DFT results

According to r²SCAN, cubic HfS2 [Fd-3m] (600 K) has a force from third-order IFCs as % of that from second-order IFCs at classical thermal displacements of 24, a percentage of the inverse lifetime of heat-carrying phonons due to four-phonon collisions of 10 and a coherence contribution to lattice thermal conductivity in percent of 12.
According to r2SCAN+SOC, holes in D024 HfPd3 (remark: The undoped crystal's own electrons and holes change the coefficient by 10 μV/K or more up to 10²¹ per cm³ at 300 K, up to 10²¹ at 600 K and up to 10²¹ at 900 K, and the second set's often at heavier doping and lower temperature too. Those values hang on the overlap, and on giving electrons and holes the same relaxation time. HSE06 gives these bands no gap) has a S (300 K, doping 1e+18 cm⁻³) of 2 μV/K, a S (300 K, doping 1e+19 cm⁻³) of 2 μV/K, a S (300 K, doping 1e+20 cm⁻³) of 2 μV/K and a S (300 K, doping 1e+21 cm⁻³) of 2 μV/K.
According to GGA-PBEsol, tetragonal NdB4 [P4/mbm] has a mean atomic volume of 10.6 Å^3/atom. Measurements on NdB4 (P4/mbm) find a volume of 10.56 Å³/atom (diffraction).
At the r2SCAN and HSE06 level, hexagonal Gd3CuGeS7 [P63] shows a low-frequency dielectric constant of 15.4.
At the r2SCAN+U level, rhombohedral MnFe3Sn2(PO4)6 [R3] shows a linear pressure coefficient of Eg of 12.9 meV/GPa, a computed bandgap volume deformation potential αV of -1.71 eV, a log-log slope of magnetic moment versus volume of 0.01 and a modulus of hydrostatic compression of 132 GPa.
According to r²SCAN, tetragonal Y2IrSn [P4/mmm] has an occupation n_5p per Sn atom of 2.9 and an occupied Sn 5p band center relative to the Fermi level of -2.57 eV.
According to r2SCAN+rVV10, the (110) surface of Ca5Au4 [P21/c] has a surface energy per unit area of 0.85 J m-2.
At the r²SCAN level, PtN2 [Pa-3] (-0.5% biaxial strain in the (111) plane) shows a reciprocal of the direction-averaged inverse hole effective mass of 0.270 m0, an E_strain of 0.803 meV per atom and a ⟨σ∥⟩ (tension positive) of -2.772 GPa.
At the r²SCAN level, hexagonal KCo2In9 [P6/mmm] shows a nearest-neighbour bond length d(Co–In) of 2.53 Å and a nearest-neighbour bond length d(K–In) of 3.82 Å.
At the r²SCAN level, monoclinic TiSn(PO4)2 [P21/m] (600 K) shows an upper cut-off frequency enclosing 50% of the integrated spectral thermal conductivity κ(ω) of 65 cm^-1 and an upper cut-off frequency enclosing 90% of the integrated spectral thermal conductivity κ(ω) of 388 cm^-1.
According to r²SCAN, trigonal Ti6Ta2Mo [P-3] has a modulus of the tantalum nuclear quadrupole coupling e²Qq/h of 916 MHz, a highest NQR transition frequency for Ta of 196 MHz, a zz component of the Mo electric-field-gradient tensor in its principal axis system of -3.78 ×10²¹ V/m², a η of the EFG at Mo of 0.00, a modulus of the molybdenum nuclear quadrupole coupling e²Qq/h of 2.01 MHz and a highest NQR transition frequency for Mo of 0.604 MHz.
According to HSE06, a (110) slab of tetragonal RhCo4 [I4/mmm] (t_film = 3.6 Å) (remark: doubtful: the cells may be in different spin or electronic states, so their differences needn't come from the stated change) has an electronic density of states near the Fermi level (within about 0.2 eV) of 0.315 states/eV per atom, a spin polarisation in the vicinity of the Fermi level of -18.97 % and a largest local magnetic moment (spin contribution) of 2.151 Bohr magnetons.
According to r²SCAN, cubic Hf15Os16 [Fm-3m] (NM calculation) has a density ρ of 17.70 g/cm³, a cohesive energy of the solid of 7.89 eV/atom and an electronic density of states at the Fermi level N(EF) of 0.311 per eV per atom.
At the r²SCAN level, monoclinic Ni2PdGe2 [Pm] shows a mean atomic volume of 13.4 Å^3/atom.
According to r²SCAN, RhPd2Pt2 [C2/m] has a Curie point Tc of 464 K, a mean-field ordering temperature of 613 K, a Weiss constant θ of 553 K and a magnon bandwidth W of 889 meV.
At the r2SCAN+SOC level, NbCo4Ga [F-43m] shows a net spin magnetization of 0.93 T.
According to TASK, trigonal Hf4ZrS9Se [P3m1] has a reciprocal of the direction-averaged inverse hole effective mass of 0.364 m0.
At the r2SCAN-L level, tetragonal Y4RuCu3 [P4/mmm] shows a ΔEf of -0.29 eV/atom.
At the r²SCAN level, monoclinic AmSeS [P21/c] shows a magnetic moment per atom of 2.06 μ_B/atom.
According to r2SCAN+rVV10, monoclinic CsKNa2I4 [P2/m] has an effective hole mass mh parallel to [101] of 1.5 m0, a mh* (∥ b) of 3.1 m0 and an effective mass of holes in a direction inclined at 3° to [10−1] of 4.2 m0.
At the r²SCAN level, trigonal InGa2PSb2 [P3m1] shows a density ρ of 5.240 g/cm³, a mean nearest-neighbour (NN) spacing of 2.550 Å, an a of 4.277 Å, a unit-cell parameter c of 10.57 Å and a mean Sb-site bond distance (CN = 4) of 2.697 Å.
At the HSE06+SOC level, the junction between ZnSeTe (50% Te) and ZnMgSe (93.75% Zn), (001) orientation, at the in-plane lattice constant of GaAs shows a conduction-band offset (Zn0.9375Mg0.0625Se minus ZnSe0.5Te0.5) of -0.344 eV, a valence-band offset (ZnSe0.5Te0.5 minus Zn0.9375Mg0.0625Se) of 0.799 eV, a computed energy gap of ZnSe0.5Te0.5 of 1.92 eV and a computed energy gap of Zn0.9375Mg0.0625Se of 2.37 eV.
At the r²SCAN level, orthorhombic SrCaGa2 [Cmcm] shows a CIELAB lightness of 77, an a* value of -2, a CIE b* of 13 and a C* (CIELAB color) of 13.
At the the RPA on formation and cohesion (on r2SCAN's orbitals) level, rhombohedral InMoF6 [R-3] (remark: from fcc In) shows a formation energy E_f at the RPA level of -2.51 eV/atom.